DFT results

Compound	Space group	Case	Method	Remark	Result	measured
ZnSiAs2(110)/CuBr(110) interface	-	-	r²SCAN+rVV10 with HSE06 band edges	this method missed its lab check	valence offset (film less substrate) 0.51 eV; conduction offset (film less substrate) 0.02 eV	-
rhombohedral In1 N4 Sc2 Y1	R-3m	-	PET-OMat-S+D3(BJ) (machine-learned potential)	-	lowest optical phonon at the zone centre (negative if imaginary) 98.15 cm⁻¹	-
tetragonal Ag1 Am5 S8	I-4	-	HSE06 hybrid DFT	-	calculated band gap 1.2 eV	-
tetragonal Fe1 Ti2	I4/mmm	-	r2SCAN meta-GGA	-	lattice constant a 2.974 Å; lattice constant c 9.532 Å; density 5.972 g/cm³; mean distance to the nearest neighbour 2.554 Å; shortest distance between two atoms 2.554 Å	-
tetragonal Au2 Ba3 Zn1	P4/mmm	-	r2SCAN meta-GGA	-	states at the Fermi level per eV per atom of its element (Ba 5d) 1.10; states at the Fermi level per eV per atom of its element (Au 5d) 0.062; states at the Fermi level per eV per atom of its element (Zn 3d) 0.007	-
triclinic C15H14Cl2CuN6O2	P-1	-	r²SCAN+rVV10	-	formation energy 0.0 eV per atom	-
CrRu	P63/mmc	-	r2SCAN meta-GGA	-	formation energy 0.2 eV per atom	-
orthorhombic Ta1 W7	Immm	-	GGA-PBEsol	-	formation energy -0.1 eV per atom	-
trigonal Hf3 N8 Ta1 Zr4	P3m1	-	PET-OMat-S (machine-learned potential)	-	bulk modulus 248 GPa	-
orthorhombic Pt2 Si1 Yb1	Pnma	-	r2SCAN meta-GGA	-	resistivity times mean free path along worst axis 44.3 ×10⁻¹⁶ Ω m²	-
monoclinic Ga2 S1 Se1 Te1	Cc	at 600 K	r²SCAN+rVV10	-	frequency below which heat is carried in 100 nm grains (50%) 41 cm-1; frequency below which heat is carried in 100 nm grains (90%) 80 cm-1	-
orthorhombic Cd1 Cs1 Ho1 Te3	Cmcm	Mn replacing Ho	r²SCAN+rVV10 with HSE06 band edges	-	unpaired electrons outside 4f shells (charge 0) 4; unpaired electrons outside 4f shells (charge -1) 5	-
monoclinic Se5 Te1	C2	F replacing Se, site 4c at 0.11 0.62 0.82	r²SCAN+rVV10 with HSE06 band edges	-	emission width at 300 K (hole capture at charge -1) 0.27 eV	-
tetradymite-type Bi2TeSe2	-	p-type transport	r²SCAN + spin-orbit coupling	The undoped crystal's own electrons and holes change the coefficient by 10 μV/K or more up to 10¹⁹ per cm³ at 300 K, up to 10²⁰ at 600 K and up to 10²⁰ at 900 K, and the second set's often at heavier doping and lower temperature too. Those values, of which some even have their sign reversed, hang on the gap, and on giving electrons and holes the same relaxation time. r2SCAN usually makes a gap too narrow. HSE06 gives these bands a gap of 0.19 eV	Seebeck coefficient at 600 K (doping 1e+19 per cm³) 83 μV/K; Seebeck coefficient at 600 K (doping 1e+20 per cm³) 231 μV/K; Seebeck coefficient at 600 K (doping 1e+21 per cm³) 114 μV/K	-
tetragonal Ag5 Al1	P4/mmm	at 1.5 GPa	WC	-	lowest optical phonon at the zone centre (negative if imaginary) 62.49 cm⁻¹	-
orthorhombic Ir1 Rh1 Ru1 Ta1	Pmmm	-	r2SCAN meta-GGA	-	states at the Fermi level per eV per atom of its element (Ta 5d) 0.27; states at the Fermi level per eV per atom of its element (Ru 4d) 1.12; states at the Fermi level per eV per atom of its element (Rh 4d) 0.53; states at the Fermi level per eV per atom of its element (Ir 5d) 0.54	-
tetragonal O3 Zr2	P-4m2	-	GGA-PBEsol	-	bulk modulus 250 GPa	-
monoclinic Cu2 In2 Mg1 S5 (010)	Cm	-	r2SCAN meta-GGA	-	surface energy 0.6 J/m²	-
hexagonal B2 Gd1 Rh3 (11-21)	P6/mmm	terminated by half a layer of Rh, with GdRh2B2 beneath	r2SCAN meta-GGA	-	moment within spheres of topmost atoms (Gd) 7.07 μB	-
monoclinic Ba1 Mn2 O4	P21/m	-	HSE06 hybrid DFT	-	free path beyond which half of the heat is carried at 300 K by the Boltzmann equation in HSE06 8.3 nm; share of the heat-carrying phonons' scattering that is by four-phonon collisions at 300 K by the Boltzmann equation in HSE06 13.7 %	-
hexagonal Ag1 Hf4 N2 Zn1	P-6m2	-	PET-MAD-S 1.6 (machine-learned potential)	-	lowest optical phonon at the zone centre (negative if imaginary) 36.49 cm⁻¹	-
TiVSe2I2	Imm2	-	r²SCAN+rVV10 shifted to the HSE06 gap	-	refractive index at long wavelengths 2.75; electronic permittivity 7.57; refractive index at 589 nm 3.27; birefringence at long wavelengths 0.114; birefringence at 589 nm 0.523; onset of direct absorption at 1 per μm 1.53 eV	-
tetragonal Ca1 In1 Te2	P4/mmm	-	r²SCAN+rVV10	-	reflectance (450 nm) 30 %; reflectance (550 nm) 35 %; reflectance (633 nm) 35 %; reflectance (650 nm) 34 %	-
trigonal Al2 S1 Se3 Tl2	P3m1	-3% biaxial strain in the (0001) plane	r2SCAN meta-GGA	-	lowest optical phonon at the zone centre (negative if imaginary) 30.71 cm⁻¹	-
Heusler ScPd2Ga	-	dilute-limit Cu incorporation	r2SCAN meta-GGA	it replaces Pd; with a chemical potential of -0.85 eV for the replaced atom	heat of solution from its element 0.18 eV	-
rhombohedral H1 Na1 Se1 Zn1	R-3m	-0.75% biaxial strain in the (11-20) plane	GGA-PBEsol	without LO-TO splitting	highest zone-center phonon 1648 cm⁻¹	-
monoclinic C7H5ClO2Ru	P21/c	-	r²SCAN+rVV10	-	formation energy -0.3 eV per atom	-
rhombohedral B1 Be2 F2 O3 Rb1	R-3c	at 300 K	r2SCAN meta-GGA	-	lattice thermal conductivity 3.5 W/(m K); isotopically pure lattice thermal conductivity 3.6 W/(m K); lattice thermal conductivity in 100 nm grains 3.3 W/(m K); lattice thermal diffusivity 1.7 mm²/s; isochoric heat capacity 2.07 MJ/(m³ K); heat capacity weighted anharmonic linewidth percent of frequency 3.9	-
monoclinic Cd2 Hg2 S7 Se1 Zn4	Pm	+1.5% shear strain between [010] and [001]	r2SCAN meta-GGA	-	electron effective mass 0.13 electron masses	-
Zn8S3Te5	Pm	-	HSE06 hybrid DFT	-	calculated widest gap near the Fermi level 1.430 eV; calculated gap between filled and empty levels 1.430 eV	-
elpasolite Cs2KCrF6	-	-	r²SCAN+U	-	highest phonon frequency 560 cm-1; highest longitudinal phonon frequency at gamma 560 cm-1; mean phonon frequency 218 cm-1; Debye temperature of the mean phonon frequency 419 K; widest phonon gap 120 cm-1; zero point energy 40.6 meV/atom	-
hexagonal CrH	P63/mmc	-	PBE+U	-	lattice constant a 3.013 Å; lattice constant c 4.953 Å	a = 2.719, c = 4.433 Å (powder, 8 K, neutron diffraction)